Simulation summary

Calculations on Tl2Au2Se3S (Amm2) with HLE17 yield a calculated band gap of 0.2 eV. Calculations on Ba4InSbO8 (Cmmm, No. 65) with DFT-HSE06 yield a calculated band gap of 4.2 eV. Calculations on SrBe13 (Fm-3c) with DFT-r2SCAN yield a calculated band gap of 0.0 eV. With mBJ, we obtain for Sc3In3HfSe8 (R-3m, No. 166) a calculated band gap of 0.4 eV. Calculations on La3Y3Bi3Te2Se (Cm) (at 4 GPa) with HISS yield a calculated band gap of 0.0 eV. Calculations on NaCuMnTe2 (P3m1, No. 156) with r2SCAN+rVV10 yield a calculated band gap of 1.0 eV. With HSE12+SOC, we obtain for LaNiZnSi (R3m, No. 160) a calculated band gap of 0.0 eV. With revPBE0, we obtain for chalcopyrite silver gallium selenide (I-42d, No. 122) (at a pressure of 2 GPa) a calculated band gap of 2.2 eV. As measured, AgGaSe2 (I-42d) at ambient pressure has a band gap of 1.8 eV (powder, optical band gap). With HSE06+D3, we obtain for C4F6 (R-3m) (at 3 GPa) a calculated band gap of 7.5 eV. Calculations on Tl2MoF5 (C2/c, No. 15) with DFT-HSE06 yield a calculated band gap of 3.0 eV. With DFT-HSE06, we obtain for Ba2Cu2O3 (C2/m, No. 12) a calculated band gap of 3.5 eV. With r2SCAN+rVV10, we obtain for LaCo (R-3m) a calculated band gap of 0.0 eV.